r2SCAN+U+rVV10 shifted to the HSE06 gap gives Mn3F8 (space group Cc, #9) a refractive index at 21° from [001] at a wavelength of 589 nm of 1.49, an index of refraction along b at a wavelength of 589 nm of 1.65 and a n(589 nm) at 22° from the a axis of 1.68. a hybrid's calculation of manganese's light (HSE06 ΔSCF on r2SCAN+U's structure, scaled to measurement) predicts that Ca4Ta2O9 (space group P21/c) has an emission energy Eem of Mn²⁺ of 1.87 eV. r2SCAN meta-GGA gives Sc4CoZn (space group F-43m) a net magnetization of 0.00 μ_B/atom. HSE06 hybrid DFT gives a Ga self-interstitial (Ga_i) in ordered Ga0.875Al0.125P (space group F-43m, #216) (remark: further charges may be stable) a (+1/0) CTL above the VBM of 2.23 eV and a (+1/0) CTL below the CBM of 0.04 eV.